Computed values

r²SCAN gives monoclinic Ti$_5$MgO$_{10}$ (P2$_1$/m, monoclinic) a net magnetic moment μ of 0.12 μ_B/atom. r²SCAN gives Sc2Mg3Pd4 (P-3m1) a reflectivity for light of wavelength 450 nm of 39 %, a reflectivity for light of wavelength 550 nm of 47 %, a reflectivity for light of wavelength 633 nm of 54 % and a reflectivity for light of wavelength 650 nm of 57 %. HSE gives triclinic MoFeMn$_2$O$_6$ (P1, triclinic) a largest absolute integrated magnetization in any Mn atomic sphere of 4.11 μB, a largest absolute integrated magnetization in any Fe atomic sphere of 3.93 μB, a largest absolute integrated magnetization in any Mo atomic sphere of 0.40 μB and a largest absolute integrated magnetization in any O atomic sphere of 0.14 μB. In the lab, MoFeMn2O6 (R3) shows an ordered moment of 4 μB (for Mn, 10 K, powder neutron diffraction), an ordered moment of 3.4 μB (for Fe, 10 K, powder neutron diffraction) and an ordered moment of 1.1 μB (for Mo, 10 K, powder neutron diffraction). r2SCAN+rVV10 predicts that Hf3VS8 (C2/m) has a saturation magnetisation μ_0M_s of 0.044 T and a spin polarisation at the Fermi level of 95 %. r2SCAN+rVV10 gives hexagonal Zn$_2$CuIrBa$_4$ (P$\bar{6}$m2, hexagonal) a Fermi-level DOS including spin-orbit effects of 0.61 per eV per atom. r2SCAN + spin-orbit coupling predicts that triclinic Al$_2$Fe$_3$Si$_3$ (P$\bar{1}$, triclinic) (remark: The undoped crystal's own electrons and holes change the coefficient by 10 μV/K or more up to 10¹⁹ per cm³ at 600 K and up to 10²⁰ at 900 K, and the second set's often at heavier doping and lower temperature too. Those values hang on the gap, and on giving electrons and holes the same relaxation time. HSE06 gives these bands a gap of 1.00 eV) has an intrinsic conductivity normalised by the scattering time τ along the axis of highest σ at 300 K of 0.0023 ×10¹⁸ per Ω m s, an intrinsic conductivity normalised by the scattering time τ along the axis of highest σ at 600 K of 0.34 ×10¹⁸ per Ω m s, an intrinsic conductivity normalised by the scattering time τ along the axis of highest σ at 900 K of 2.0 ×10¹⁸ per Ω m s, a second-largest principal value of intrinsic σ/τ at 300 K of 0.0021 ×10¹⁸ per Ω m s, a second-largest principal value of intrinsic σ/τ at 600 K of 0.33 ×10¹⁸ per Ω m s and a second-largest principal value of intrinsic σ/τ at 900 K of 1.7 ×10¹⁸ per Ω m s. r²SCAN predicts that hexagonal Ir$_6$CoCr (P$\bar{6}$m2, hexagonal) has a local magnetic moment on Cr of -2.08 μB and a local magnetic moment on Co of 2.18 μB. r²SCAN gives tetragonal Pt$_4$Pd$_4$Rh (I4/mmm, tetragonal) a formation energy from the elements of -0.01 eV/atom. SCAN predicts that tin replacing lead (Sn$_\text{Pb}$) in cubic Pb$_2$K$_2$O$_3$ (I2$_1$3, cubic) (1 in 8) (remark: doubtful: it includes the strain energy of another functional's geometry) has a ΔE$_{sub}$ of -0.67 eV. r²SCAN predicts that monoclinic IrZr$_2$P (P2$_1$/m, monoclinic) has an average volume per atom of 18.2 A^3/atom. r²SCAN predicts that HfTi3N5 (Cm) has a shear elastic modulus of 126 GPa and a modulus of elasticity in tension of 300 GPa. r2SCAN + spin-orbit coupling gives tetragonal ordered Mg$_{0.2}$Hg$_{0.8}$S (I$\bar{4}$m2, tetragonal) (remark: The undoped crystal's own electrons and holes change the coefficient by 10 μV/K or more up to 10¹⁹ per cm³ at 600 K and up to 10¹⁹ at 900 K, and the second set's often at heavier doping and lower temperature too. Those values, of which some even have their sign reversed, hang on the gap, and on giving electrons and holes the same relaxation time. r2SCAN usually makes a gap too narrow) an a-axis electrical conductivity per relaxation time σ/τ of the undoped material at 300 K of 0.0015 ×10¹⁸ per Ω m s, an a-axis electrical conductivity per relaxation time σ/τ of the undoped material at 600 K of 0.14 ×10¹⁸ per Ω m s, an a-axis electrical conductivity per relaxation time σ/τ of the undoped material at 900 K of 0.73 ×10¹⁸ per Ω m s, an undoped electrical conductivity over relaxation time along the c axis at 300 K of 0.0010 ×10¹⁸ per Ω m s, an undoped electrical conductivity over relaxation time along the c axis at 600 K of 0.097 ×10¹⁸ per Ω m s and an undoped electrical conductivity over relaxation time along the c axis at 900 K of 0.51 ×10¹⁸ per Ω m s. r²SCAN gives rhombohedral Zn$_9$Zr$_2$Y (R$\bar{3}$m, rhombohedral) a theoretical VBM–CBM gap of 0.00 eV. r2SCAN + spin-orbit coupling gives electrons in Na3Mg(CO3)(PO4) (P21/m) a Seebeck coefficient α for a doping density of 1e+18/cm³ at 300 K of -429 uV/K, a Seebeck coefficient α for a doping density of 1e+19/cm³ at 300 K of -236 uV/K and a Seebeck coefficient α for a doping density of 1e+20/cm³ at 300 K of -82 uV/K. r²SCAN gives the (110) face of orthorhombic NaIO$_2$F$_2$ (Cmcm, orthorhombic) (outermost layer half a layer of Na, subsurface F) an occupied surface-state energy referenced to the valence band top of 0.14 eV and a direction-averaged surface stress (tensile positive) of -0.5 N/m. r²SCAN gives Mo6PtGe (Pm-3) a reflectivity for light of wavelength 450 nm of 62 %, a reflectivity for light of wavelength 550 nm of 66 %, a reflectivity for light of wavelength 633 nm of 64 % and a reflectivity for light of wavelength 650 nm of 63 %.